1. monoclinic Ba2PtBi2 in C2/m: DFT-HSE06 calculated SOC-corrected band gap 0.00 eV
2. tetragonal Pd3Pt2Ag in P4/mmm: DFT-r2SCAN elastic stiffness C11 295 GPa, elastic stiffness C12 114 GPa, elastic stiffness C13 164 GPa, elastic stiffness C33 227 GPa, elastic stiffness C44 77.0 GPa, elastic stiffness C66 31.4 GPa
3. monoclinic Rb3UF7 in Cm: r2SCAN+U vibrational free energy F_vib at T = 50 K 33 meV/atom, vibrational free energy F_vib at T = 100 K 28 meV/atom, vibrational free energy F_vib at T = 200 K 7 meV/atom, vibrational free energy F_vib at T = 298 K -25 meV/atom, vibrational free energy F_vib at T = 600 K -164 meV/atom, vibrational free energy F_vib at T = 1000 K -407 meV/atom
4. Ca(100) [Fm-3m]/Y2SiO5(11-1) [C2/c] junction: r2SCAN+rVV10 shortest interfacial contact distance 2.16 angstrom, interface dipole potential step ΔV 1.32 eV
5. tetragonal ZnTiPt6 in P4/mmm: SevenNet-0 (machine-learned potential) lowest Γ-point phonon frequency excluding acoustic modes (imaginary reported as negative) 57.75 cm⁻¹
6. A15 Mo3Ga in Pm-3n: DFT-PBEsol formation energy -0.2 eV/atom [expt.: formation enthalpy = -0.172 eV/atom (powder, high-temperature direct synthesis calorimetry)]
7. orthorhombic BaLaGa3O7 in Cmm2: r2SCAN+U, at the ground state's structure estimated depth of the Ce³⁺ 5d level below the conduction band edge -0.45 eV
8. monoclinic Mg2Pd8Sn in C2/m: DFT-r2SCAN optical absorption per unit volume of a small spherical particle in water between 400 and 700 nm 20 μm²/μm³, optical absorption per unit volume of a small spherical particle in water between 700 and 1350 nm 5.1 μm²/μm³
9. Al(100) [Fm-3m]/K(100) [Im-3m] junction, lattice match 2: r2SCAN+rVV10 work of separation (WoS) 0.648 J m-2, shortest interfacial contact distance 3.23 angstrom, interfacial contact potential 2.08 eV
10. cubic NiZnSb in F-43m, (110) surface plane, NiZnSb-terminated, with NiZnSb beneath: DFT-r2SCAN surface relaxation Δz of the outer Ni atoms (relative to the slab center, outward positive) -0.15 angstrom, surface relaxation Δz of the outer Zn atoms (relative to the slab center, outward positive) -0.20 angstrom, surface relaxation Δz of the outer Sb atoms (relative to the slab center, outward positive) 0.15 angstrom
11. hexagonal Ba3MnTi2O9 in P63mc: r2SCAN+U shifted to the HSE06 gap ordinary index no at 589 nm (E ⊥ c) 2.29, n (E ∥ c, λ = 589 nm) 2.31
12. monoclinic Ga4O3(BO3)2 in C2/m: DFT-r2SCAN energy above the convex hull 76 meV/atom, cohesive energy 5.47 eV/atom, ρ 4.15 g/cm^3
13. monoclinic RaCuFeF7 in C2: r2SCAN+U formation energy -2.9 eV/atom
14. SrMgSi in Pnma, V on Mg's site: r2SCAN with HSE06 band edges transition level ε(0/+1) measured from the VBM 0.08 eV, transition level ε(0/+1) measured down from the CBM 0.28 eV
15. NiPtZn6 in Fmmm: DFT-r2SCAN Vzz(Ni) -1.73 ×10²¹ V/m², asymmetry parameter η of the Ni EFG tensor 0.61, Ni NQCC (absolute value) 6.79 MHz, highest zero-field quadrupole resonance frequency of the Ni nuclei 3.60 MHz
16. monoclinic Ca3NiSi3 in C2/m: DFT-r2SCAN elastic stiffness C11 75.8 GPa, elastic stiffness C12 48.0 GPa, elastic stiffness C13 17.3 GPa, elastic stiffness C22 120 GPa, elastic stiffness C23 49.5 GPa, elastic stiffness C33 121 GPa